vanadium manganese cobalt silicide (V2Mn3CoSi2) (space group R3m, No. 160), Ga(Co) center, substituted fraction x = 1/4 / r²SCAN / lattice constant a: 3.976 Å / lattice constant c: 19.46 Å / mean distance from the doped site to its 8 nearest neighbours: 2.492 Å / change in volume per atom: 1.351 %
La5Ru2Ga (space group Fmmm) / GGA-PBEsol / lattice constant a: 11.01 Å / lattice constant b: 11.02 Å / lattice constant c: 13.80 Å
ScZr3Co8 intermetallic (space group R3m, No. 160), Ti(Sc) center, substituted fraction x = 1/4 / r²SCAN / lattice constant a: 4.817 Å / lattice constant c: 23.60 Å / mean distance from the doped site to its 16 nearest neighbours: 2.820 Å / change in volume per atom: -0.487 %
C16H10HgN4O2 (space group P-1, No. 2) / HSE06+D3 / lattice constant a: 4.638 Å / lattice constant b: 7.415 Å / lattice constant c: 10.73 Å / density: 2.344 g/cm³ / mean distance to the nearest neighbour: 1.196 Å; vs measured: a = 4.555, b = 7.537, c = 10.635 Å (single crystal, 85 K, single-crystal X-ray diffraction, on the paper's own axes)
Al6As5Sb (space group P3m1, No. 156), Hg(Al) center (site 6 of 6), substituted fraction x = 1/24 / r²SCAN / lattice constant a: 4.072 Å / lattice constant c: 20.12 Å / mean distance from the doped site to its 4 nearest neighbours: 2.614 Å / change in volume per atom: 0.671 %
sodium cobalt oxide (Na7Co2O6) (space group C2/c, No. 15) / optB88-vdW / lattice constant a: 14.670 Å / lattice constant b: 5.724 Å / lattice constant c: 10.538 Å / cell angle β: 105.53 degrees
EuCu2Ga2 (space group P4/nmm) / GGA-PBEsol (remark: doubtful: the k-mesh, or the interpolation on it, may be too coarse) / lattice constant a: 4.176 Å / lattice constant c: 9.957 Å
Ti4InSnC2 (space group P-6m2) / r²SCAN / lattice constant a: 3.150 Å / lattice constant c: 13.91 Å
dimagnesium silicate (Mg2SiO4) (space group I-42d, No. 122) / GGA-PBEsol / lattice constant a: 6.944 Å / lattice constant c: 6.380 Å / density: 3.038 g/cm³ / mean distance to the nearest neighbour: 1.742 Å; vs measured: Mg2SiO4 (phase not stated): density = 3.21 g/cm³ (orthorhombic)
scandium gallium aluminum nitride (Sc2GaAlN4) (space group P3m1, No. 156) / HSE / lattice constant a: 3.323 Å / lattice constant c: 10.51 Å / density: 4.009 g/cm³ / mean distance to the nearest neighbour: 1.974 Å
TiPt (space group P21/m) / GGA-PBEsol / lattice constant a: 2.750 Å / lattice constant b: 4.555 Å / lattice constant c: 4.842 Å / density: 13.33 g/cm³ / mean distance to the nearest neighbour: 2.677 Å / β of the conventional cell: 93.28 °
arsenous iodide (AsI3) (space group R-3, No. 148) / GGA-PBEsol (remark: it relaxed far from the starting structure) / lattice constant a: 7.082 Å / lattice constant c: 20.211 Å; vs measured: a = 7.19, c = 21.38 Å (DO5)
cesium lithium palladium fluoride (CsLiPdF6) (space group P312, No. 149) / HSE / lattice constant a: 5.305 Å / lattice constant c: 6.607 Å / density: 3.715 g/cm³ / mean distance to the nearest neighbour: 2.043 Å
lithium tin bromide (LiSnBr3) (space group R3c, No. 161) / GGA-PBEsol / lattice constant a: 7.190 Å / lattice constant c: 18.96 Å / density: 4.288 g/cm³ / mean distance to the nearest neighbour: 2.703 Å / shortest distance between two atoms: 2.666 Å
barium zinc oxide (BaZn2O3) (space group Immm, No. 71) / HSE / lattice constant a: 3.517 Å / lattice constant b: 4.323 Å / lattice constant c: 10.50 Å / density: 6.574 g/cm³ / mean distance to the nearest neighbour: 2.136 Å
nickel monotelluride (NiTe) (space group R-3m, No. 166), uniaxial [1-100] strain of -2% / r2SCAN+D3(BJ) / lattice constant a: 3.765 Å / lattice constant c: 19.95 Å / density: 7.477 g/cm³ / mean distance to the nearest neighbour: 2.460 Å / shortest distance from Te to its first shell of neighbours: 2.460 Å / longest distance from Te to its first shell of neighbours: 2.523 Å; vs measured: unstrained NiTe (NiAs type, P63/mmc): density = 8.37 g/cm³ (powder, X-ray density)
titanium(IV) selenide (TiSe2) (space group P63mc, No. 186), external pressure of 2 GPa / r2SCAN+D3(BJ) / lattice constant a: 3.504 Å / lattice constant c: 11.90 Å / density: 5.401 g/cm³ / mean distance to the nearest neighbour: 2.532 Å / shortest distance from Se to its first shell of neighbours: 2.530 Å / longest distance from Se to its first shell of neighbours: 2.538 Å; vs measured: TiSe2 (hexagonal, P-3m1) at ambient pressure: density = 5.26 g/cm³
C (space group R-3m) / r2SCAN+rVV10 / lattice constant a: 2.455 Å / lattice constant c: 20.49 Å / density: 2.237 g/cm³ / mean distance to the nearest neighbour: 1.418 Å / shortest distance from C to its first shell of neighbours: 1.418 Å / longest distance from C to its first shell of neighbours: 1.418 Å; vs measured: C (graphite, P63/mmc): density = 2.22 g/cm³ (true density)
gallium aluminum phosphide (Ga2AlP3) (space group Cmc21, No. 36) / r²SCAN / lattice constant a: 3.852 Å / lattice constant b: 20.00 Å / lattice constant c: 6.345 Å / density: 3.524 g/cm³ / mean distance to the nearest neighbour: 2.361 Å / mean distance from P to its 4 nearest neighbours: 2.365 Å
Ba6Ge25 clathrate / r2SCAN+rVV10 / lattice constant a: 14.555 Å; vs measured: a = 14.563 Å (298 K, XRD)
GaGd4S9Sb (space group Aea2, No. 41) / revPBE / lattice constant a: 13.744 Å / lattice constant b: 14.142 Å / lattice constant c: 14.491 Å; vs measured: a = 13.573, b = 13.896, c = 14.098 Å (293 K, diffraction, on the paper's own axes)
yttrium iridium gallium germanide (Y2Ir4GaGe3) (space group P-4m2, No. 115) / r²SCAN / lattice constant a: 4.162 Å / lattice constant c: 10.22 Å
In3GaAs2Sb2 (space group Fmm2), +1.5% biaxial strain in the (001) plane / GGA-PBEsol / lattice constant a: 8.862 Å / lattice constant b: 8.907 Å / lattice constant c: 12.18 Å / density: 5.579 g/cm³ / mean distance to the nearest neighbour: 2.610 Å / shortest distance from In to its first shell of neighbours: 2.667 Å
Ba2TiSnO6 (space group Fm-3m), N substituting for O, 1 in 24 / r²SCAN / lattice constant a: 8.139 Å / mean distance from the doped site to its 2 nearest neighbours: 2.047 Å / change in volume per atom: 0.561 %
Ga2Al3N5 (space group I4/mmm), at 4 GPa / r²SCAN / lattice constant a: 2.896 Å / lattice constant c: 20.50 Å / density: 5.610 g/cm³ / mean distance to the nearest neighbour: 2.026 Å / shortest distance from N to its first shell of neighbours: 1.993 Å / longest distance from N to its first shell of neighbours: 2.071 Å
RhCo4 (space group I4/m) / r²SCAN / lattice constant a: 5.713 Å / lattice constant c: 3.568 Å / density: 9.657 g/cm³ / mean distance to the nearest neighbour: 2.508 Å / mean distance from Rh to its 12 nearest neighbours: 2.554 Å
S3Se3SnW2 (space group Cm, No. 8), ε_biax = +1.6% in the (001) plane / r2SCAN+D3(BJ) / lattice constant a: 18.25 Å / lattice constant b: 3.403 Å / lattice constant c: 6.575 Å / density: 7.047 g/cm³ / mean distance to the nearest neighbour: 2.495 Å / shortest distance from S to its first shell of neighbours: 2.442 Å
hafnium tantalum niobium carbide (Hf3Ta4NbC8) (space group P2/m, No. 10), Sc(Ta) center (site 1 of 3), substituted fraction x = 1/8 / r²SCAN / lattice constant a: 6.416 Å / lattice constant b: 3.203 Å / lattice constant c: 9.069 Å / mean distance from the doped site to its 6 nearest neighbours: 2.277 Å / change in volume per atom: 0.550 %
Mn2SiO4 (space group Pnma) / AM05 / lattice constant a: 10.504 Å / lattice constant b: 6.219 Å / lattice constant c: 4.886 Å; vs measured: a = 10.596, b = 6.257, c = 4.902 Å (diffraction, on the paper's own axes)
Li2MgCdBi2 (space group P-4m2) / r²SCAN / lattice constant a: 4.823 Å / lattice constant c: 6.808 Å / density: 5.962 g/cm³ / mean distance to the nearest neighbour: 2.945 Å / mean distance from Bi to its 8 nearest neighbours: 2.952 Å
PtCu4Ni2 intermetallic (space group P-1, No. 2) / r²SCAN / lattice constant a: 4.410 Å / lattice constant b: 4.422 Å / lattice constant c: 4.425 Å / density: 11.44 g/cm³ / mean distance to the nearest neighbour: 2.498 Å
Cs2H2Te (space group C2/c, No. 15), ε_biax = -1% in the (010) plane / HSE / lattice constant a: 11.00 Å / lattice constant b: 6.360 Å / lattice constant c: 10.87 Å / density: 3.691 g/cm³ / mean distance to the nearest neighbour: 2.520 Å / shortest distance from Cs to its first shell of neighbours: 3.627 Å